At the r2SCAN+rVV10 level, ULaSe<sub>4</sub> (C2/m, No. 12) shows a volume per atom of 31.2 Å^3/atom.
At the GFN1-xTB (tight binding) level, Sn6Ge5C (P3m1) shows a volume per atom of 25.3 Å^3/atom.
At the HSE06 level, AuRb<sub>2</sub>CsF<sub>4</sub> (Imm2, No. 44) shows a volume per atom of 22.9 Å^3/atom.
As measured, CdTe (F-43m) has a volume of 34.01 Å³/atom (diffraction). At the PET-MAD-S 1.6 (machine-learned potential) level, cinnabar-phase CdTe shows a volume per atom of 31.4 Å^3/atom.
At the r2SCAN+D3(BJ) level, BiSeBr (P21/m) shows a volume per atom of 32.1 Å^3/atom.
According to PET-OMat-S (machine-learned potential), Nb<sub>2</sub>WHfC<sub>4</sub> (Pmmm, No. 47) has a volume per atom of 11.4 Å^3/atom.
At the PBEsol level, Mo<sub>4</sub>RuNb (Cmm2, No. 35) shows a volume per atom of 15.4 Å^3/atom.
At the LDA level, Cu<sub>3</sub>ScY<sub>2</sub>O<sub>6</sub> (C2/m, No. 12) shows a volume per atom of 13.8 Å^3/atom.